Formula & Symmetry & Case & Method & Remark & Result & expt. \\
\hline
Ti2Co & I4/mcm & on the lattice of Zr2Co & PET-OMat-S (machine-learned potential) & - & lowest optical phonon at the zone centre (negative if imaginary) -55.39 cm⁻¹ & - \\
KMg(NH)(NH2) & Pnma & electrons & HSE06 + spin-orbit coupling & - & Seebeck coefficient at 900 K (doping 1e+18 per cm³) -527 μV/K; Seebeck coefficient at 900 K (doping 1e+19 per cm³) -331 μV/K; Seebeck coefficient at 900 K (doping 1e+20 per cm³) -150 μV/K & - \\
chalcopyrite ZnGeAs2 & I-42d & - & GW (G0W0@r²SCAN) & - & calculated least direct gap 1.02 eV; quasiparticle weight at valence top 0.75; quasiparticle weight at conduction bottom 0.76; calculated band gap with spin-orbit coupling 0.95 eV; calculated least direct gap with spin-orbit coupling 0.95 eV & band gap = 1.15 eV, band gap = 1.15 eV \\
BeS & P63/mmc & - & rev-vdW-DF2 & - & volume 12.3 Å³ per atom & - \\
FrRb2Ag3P2 & R-3m & - & r²SCAN+rVV10 & - & energy above hull 0.0 meV/atom; density 5.60 g/cm³; formation energy with spin-orbit coupling -0.396 eV/atom & - \\
AlZn$_{4}$Cu$_{5}$ & P4/mmm & - & r2SCAN & - & volume 12.5 Å³ per atom & - \\
Sn$_{2}$V$_{6}$C & P$\bar{3}$m1 & - & PBEsol & - & density 7.41 g/cm³; energy above competing phases -11 meV/atom; states at Fermi level 0.77 per eV per atom & - \\
AlYLaSi & Amm2 & - & r2SCAN & - & elastic constant (C11) 127 GPa; elastic constant (C12) 38.7 GPa; elastic constant (C13) 30.2 GPa; elastic constant (C22) 111 GPa; elastic constant (C23) 43.5 GPa; elastic constant (C33) 133 GPa & - \\
Ni2AuCd & P4/mmm & +0.5% uniaxial strain along [100] & r2SCAN & - & lowest optical phonon at the zone centre (negative if imaginary) 83.95 cm⁻¹ & - \\
lithium peroxide (Li$_{2}$O$_{2}$) & C2/m & free holes & HSE06 + spin-orbit coupling & - & Seebeck coefficient at 600 K (doping 1e+18 per cm³) 803 μV/K; Seebeck coefficient at 600 K (doping 1e+19 per cm³) 605 μV/K; Seebeck coefficient at 600 K (doping 1e+20 per cm³) 408 μV/K; Seebeck coefficient at 600 K (doping 1e+21 per cm³) 227 μV/K & - \\
gamma-yttrium disilicate & - & point defect V$_{\mathrm{Si}}$, under the most favorable growth conditions for the defect & r²SCAN with HSE06 band edges & - & formation energy with Fermi level at valence band top (charge +1) 4.49 eV; formation energy with Fermi level at valence band top (charge 0) 6.68 eV; formation energy with Fermi level at valence band top (charge -1) 9.26 eV; formation energy with Fermi level at valence band top (charge -2) 11.72 eV; formation energy with Fermi level at valence band top (charge -3) 15.05 eV; formation energy with Fermi level at valence band top (charge -4) 18.95 eV & - \\
RbRu$_{2}$P$_{4}$O$_{14}$ & P$\bar{1}$ & - & r2SCAN & - & distance to the next valence band of its spin 0.03 eV & - \\
Tl (0001)/V$_{2}$C (111) interface & - & - & r²SCAN+rVV10 & - & work of separation 1.84 J/m²; work of adhesion (at most twice the metal's surface energy) 0.94 J/m²; contact angle 0 degrees; spacing 1.61 Å & - \\
CuTi$_{4}$C$_{2}$Sb & P$\bar{6}$m2 & - & vdW-DF-cx & - & density of states within about 0.2 eV of the Fermi level 0.728 states/eV per atom & - \\
PdSn5As4 & I4/mmm & - & r2SCAN & - & wavelength (dip in reflectance) 610 nm; reflectance (dip in reflectance) 71 % & - \\
Os$_{2}$SrO$_{6}$ & P$\bar{3}$1m & (10$\bar{1}$1) slab, film 3.4 angstroms in thickness & PBEsol & - & surface energy 0.75 J/m² & - \\
Heusler MnCo$_{2}$Ge & - & - & r²SCAN+D3 & - & magnetic moment 1.25 μB per atom & saturation moment per atom = 1.28 μB (L21, spontaneous magnetisation at 4.2 or 5 K) \\
Bi$_{2}$Hf & Fmmm & - & r²SCAN+rVV10 & - & states at Fermi level with spin-orbit coupling 0.46 per eV per atom & - \\
WNpRbO$_{6}$ & Imma & - & r2SCAN & - & energy above hull 69 meV/atom; cohesive energy 6.03 eV/atom; density 6.45 g/cm³; formation energy with spin-orbit coupling -2.695 eV/atom & - \\
SrPbO3 & R-3 & - & a learned potential, harmonic, on a structure that the potential relaxed and DFT didn't & - & lowest optical phonon at Γ (negative if imaginary) by a learned potential 102 cm⁻¹; highest phonon at Γ without the LO shift by a learned potential 568 cm⁻¹; lowest phonon among the waves that double the cell (negative if imaginary) by a learned potential 30 cm⁻¹; most imaginary phonon (negative, or 0 if there is none) by a learned potential 0 cm⁻¹; top of the phonon spectrum by a learned potential 578 cm⁻¹; mean phonon frequency by a learned potential 287 cm⁻¹ & - \\
C$_{11}$H$_{11}$F$_{2}$NO$_{3}$ & P2$_{1}$ & - & r²SCAN+rVV10 & - & electron mass (at 4° from the normal to the bc plane) 5.6 m_e; electron mass (along b) 9.9 m_e; electron mass (at 4° from c) 22 m_e & - \\
Al$_{2}$GaZr & P4/mmm & - & MACE-MPA-0 (machine-learned potential) & - & elastic constant C44 64.87 GPa; Poisson's ratio (Hill average) 0.273; longitudinal speed of sound in a polycrystal 5.924 km/s; transverse speed of sound in a polycrystal 3.311 km/s; elastic Debye temperature 427.0 K & - \\
NiY$_{2}$Sb & Pnma & - & r2SCAN & - & magnetic moment 0.14 μB per atom & - \\
Cu2MoSe4 & I-42m & - & r²SCAN and r²SCAN+rVV10 & signs depend on the cell's orientation & Pockels coefficient (r41) -4.37 pm/V; Pockels coefficient (r63) -3.04 pm/V & - \\